Simulation summary

HSE06 gives Cd(OH)Cl [P63mc] a calculated minimum direct band gap of 4.06 eV.

HSE06 predicts that YScCl₆ [R3] has a calculated minimum direct band gap of 5.67 eV.

HSE06 gives Ag₂CrO₄ [Fddd] a calculated minimum direct band gap of 1.57 eV.

r2SCAN+rVV10 predicts that MgH4TeO6 [P1] has a calculated minimum direct band gap of 3.70 eV.

HSE06 predicts that ThIBr [R3m] has a calculated minimum direct band gap of 1.38 eV.

In experiments on BiSCl (Pnma), the band gap is 1.89 eV (experimental value quoted from Springer Materials). r2SCAN+rVV10 predicts that BiSCl [Pnma] has a calculated minimum direct band gap of 2.20 eV.

HSE06 predicts that Ta₃SBr₇ [Cm] has a calculated minimum direct band gap of 1.59 eV.

HSE06 gives Na₂RaCdAs₂ [Pmc2₁] a calculated minimum direct band gap of 0.38 eV.

rev-vdW-DF2 predicts that La₂CBr₂ [P3̄m1] has a calculated minimum direct band gap of 0.36 eV.

rev-vdW-DF2 predicts that TlSO₃F [P1̄] has a calculated minimum direct band gap of 4.68 eV.

When Fe2O3 (corundum, R-3c) is measured, the smallest direct gap is 2.58 eV (photoelectrochemical spectral response). r2SCAN+U predicts that Fe₂O₃ [P1̄] has a calculated minimum direct band gap of 1.71 eV.

HSE06 gives SmHS₂ [P2₁/m] (remark: 4f levels left out) a calculated minimum direct band gap of 2.99 eV.

HSE06+D3 predicts that In₂ZrS₄Cl₂ [P3̄m1] has a calculated minimum direct band gap of 2.64 eV, a calculated density of 4.20 g/cm3 and an energy relative to competing phases of 33 meV per atom.

HSE06 gives MgBeZnAs2 [P3m1] a calculated minimum direct band gap of 2.15 eV.

optB86b-vdW predicts that W₂O₅Cl₂ [C2/m] has a calculated minimum direct band gap of 2.15 eV.

HSE06 predicts that Pb₂Bi₂O₄Te [I4₁/amd] has a calculated minimum direct band gap of 1.49 eV.

HSE06 predicts that Ba5Zr5Ge2S19 [C2/m] has a calculated minimum direct band gap of 1.80 eV.

In the lab, Ag2HgI4 (I-4) shows a band gap of 2.45 eV (nanostructure, diffuse reflectance). HSE06 gives Ag2HgI4 [P-42m] a calculated minimum direct band gap of 2.03 eV.

HSE06 gives RhVO₄ [P2₁] a calculated minimum direct band gap of 1.55 eV.

r2SCAN+U predicts that Sr₄Mn₃O₉ [P6̄] has a calculated minimum direct band gap of 2.07 eV.

HSE06 predicts that LiSrAlAs2 [Pmc21] has a calculated minimum direct band gap of 1.32 eV.

r2SCAN predicts that NaWSbO₆ [P1] has a calculated minimum direct band gap of 2.92 eV.

r2SCAN gives Ca₂MgP₂ [Cmc2₁] a calculated minimum direct band gap of 2.00 eV.

In the lab, PbS (Fm-3m) shows a smallest direct gap of 0.41 eV (rocksalt, 300 K, direct). r2SCAN+rVV10 gives rock-salt PbS a calculated minimum direct band gap of 0.59 eV.

HSE06 predicts that RbS [Cmce] has a calculated minimum direct band gap of 3.16 eV.

HSE06 gives Si₂I₅ [P1̄] a calculated minimum direct band gap of 2.63 eV.

HSE06 predicts that Ba2ZnF6 [Fm-3m] has a calculated minimum direct band gap of 7.49 eV, a calculated density of 5.49 g/cm3 and an energy relative to competing phases of 96 meV per atom.

HSE06 predicts that RbAuS [Cmcm] has a calculated minimum direct band gap of 3.15 eV.

HSE06 gives CdZrF₆ [Fm3̄m] a calculated minimum direct band gap of 8.51 eV, a calculated density of 3.46 g/cm3 and an energy relative to competing phases of -44 meV per atom.

HSE06 gives CuBeBSe₃ [C222₁] a calculated minimum direct band gap of 2.84 eV, a calculated density of 5.22 g/cm3 and an energy relative to competing phases of 20 meV per atom.

In the lab, AgInTe2 (I-42d) shows a smallest direct gap of 1.12 eV (300 K, absorption). HSE06 gives AgInTe₂ [I4̄2d] a calculated minimum direct band gap of 0.99 eV.

Experiment gives MgTi2O5 (Cmcm) a band gap of 3.4 eV (pseudobrookite). HSE06 gives pseudobrookite MgTi₂O₅ a calculated minimum direct band gap of 4.53 eV.